HSE predicts that AcKPo2 (R-3m) has a calculated minimum direct band gap of 2.59 eV, a calculated Eg (with SOC) of 1.39 eV and a calculated SOC-corrected minimum direct gap of 1.77 eV.
r²SCAN predicts that a neutral arsenic monovacancy (V_{As}) in As2CaO6 (P-31m) (As-rich chemical potentials) has a ΔEf without atomic relaxation of 12.61 eV and a variation of the total magnetic moment of 1 μ_B.
r²SCAN predicts that FeRh9Ta2 (P4/mmm) has a fractional change in magnetic moment per fractional change in volume of 0.79 and a bulk modulus B of 268 GPa.
r²SCAN predicts that Cu2S3SiTeZn (Cm) has a static k value of 10.2.
r²SCAN+rVV10 gives ordered Ba0.75Sr0.25O2 (Cmmm) a calculated Eg of 2.75 eV.
r²SCAN+rVV10 gives NbSn3Te5 (Cm) a volume per atom of 30.9 Å^3/atom.
r²SCAN gives IrLaO6Sb (P312) an elastic stiffness constant C11 of 253 GPa, an elastic stiffness constant C12 of 141 GPa, an elastic stiffness constant C13 of 105 GPa, an elastic stiffness constant C33 of 164 GPa, an elastic stiffness constant C44 of 57.8 GPa and an elastic stiffness constant C15 of 18.7 GPa.
MACE-MPA-0 (machine-learned potential) predicts that Ba3Sr3Ir3Al2Ga (Cm) (-1.6% uniaxial strain along [010]) has an energy difference ΔE with respect to the unstrained lattice of 0.908 meV atom⁻¹ and a uniaxial normal stress (compression negative) of -0.509 GPa.
r²SCAN gives InSiZr4 (P4/mcc) an elastic stiffness constant C11 of 170 GPa, an elastic stiffness constant C12 of 80.7 GPa, an elastic stiffness constant C13 of 77.3 GPa, an elastic stiffness constant C33 of 209 GPa, an elastic stiffness constant C44 of 87.8 GPa and an elastic stiffness constant C66 of 67.3 GPa.
r²SCAN gives BiCNY3 (P-3m1) a volume per atom of 20.0 Å^3/atom.
r²SCAN predicts that Ca2Cu4Ge3Mg (P-4m2) has an avg. Bader charge (Ca) of 1.40 e, an avg. Bader charge (Mg) of 1.49 e, an avg. Bader charge (Cu) of -0.53 e and an avg. Bader charge (Ge) of -0.73 e.
r²SCAN gives Ag7Cu2 (I4/mmm) an imaginary part of the interband dielectric function at 0.5 eV of 21, an imaginary part of the interband dielectric function at 0.75 eV of 10, an imaginary part of the interband dielectric function at 1 eV of 3.0, an imaginary part of the interband dielectric function at 1.25 eV of 1.4, an imaginary part of the interband dielectric function at 1.5 eV of 0.74 and an imaginary part of the interband dielectric function at 2 eV of 0.66.
r²SCAN predicts that Ag5Sn3 (Cmcm) has an ε′(633 nm) of -18 and an absorptive part ε2 of the complex permittivity for 633 nm light of 22.
r²SCAN+U predicts that O20P6V3 (C2221) has a volume per atom of 14.1 Å^3/atom.
HSE gives chalcopyrite As2BeSi (I-42d) a calculated Eg of 1.66 eV.
MACE-MPA-0 (machine-learned potential) predicts that Al3CoGe2Sc3 (P-62m) (remark: without LO-TO splitting) has a highest phonon wavenumber at q = 0 (without LO–TO splitting) of 340 cm^-1.
GGA-PBEsol gives Hf2LiN3 (P-3m1) a frequency of the lowest Γ-point optical mode (negative values denote imaginary frequencies) of 74.01 cm^-1, an average ε∞ of 8.223, a directionally averaged lattice thermal conductivity κL at 300 K of 15.25 W m-1 K-1, a κL perpendicular to c at 300 K of 19.66 W m-1 K-1, a c-axis phonon thermal conductivity κph at T = 300 K of 6.438 W m-1 K-1 and a mean κ_lat of the monoisotopic crystal at T = 300 K of 15.38 W m-1 K-1.
PBEsol+DMFT gives CsMnF6 (R-3m) (on the lattice of CsReF6) a largest paramagnetic-state d-shell local moment at long times of 2.826 μ_B and a largest instantaneous d-shell moment m_inst of 3.057 μ_B.
r²SCAN predicts that TiFe6Ge6 (P6/mmm) has an imaginary part of the interband dielectric function at 0.5 eV of 70, an imaginary part of the interband dielectric function at 0.75 eV of 49, an imaginary part of the interband dielectric function at 1 eV of 46, an imaginary part of the interband dielectric function at 1.25 eV of 31, an imaginary part of the interband dielectric function at 1.5 eV of 28 and an imaginary part of the interband dielectric function at 2 eV of 25.
r²SCAN+U predicts that AlMg30O32V (P4/mmm) has a magnetic moment of 0.00 μB per atom.
HSE06+D3 gives 2H beta-GaSe a volume per atom of 23.5 Å^3/atom. As measured, it has a volume of 24.13 Å³/atom (diffraction).
r²SCAN+U predicts that farringtonite-type Co3O8P2 (P21/c) has a shear modulus μ of 34.8 GPa, an elastic modulus (E) of 92.2 GPa, a Poisson's ratio of 0.32, a ρ_calc of 3.80 g/cc, a bulk modulus B of 80.8 GPa and a Ranganathan–Ostoja-Starzewski anisotropy index of 0.52. When it is measured, the density is 3.8 g/cm³ (monoclinic) and the bulk modulus is 75 GPa (farringtonite-type monoclinic, 300 K, high-pressure powder XRD).
r²SCAN+rVV10 predicts that Pb7SnTe8 (Fm-3m) has a DOS effective mass md* of the conduction band of 0.40 m_e, an effective density of states at the conduction band edge at 300 K of 6.5e+18 cm⁻³, an energy difference between the first and second conduction bands of 0.00 eV, an effective mass of a hole (m*h) of 0.092 m_e, a hole density-of-states effective mass of 0.081 m_e and an effective density of states in the valence band at 300 K of 5.7e+17 cm⁻³.
r²SCAN+rVV10 gives GaK2NaSb2 (Ibam) an energy spacing of the two uppermost valence bands of 0.08 eV.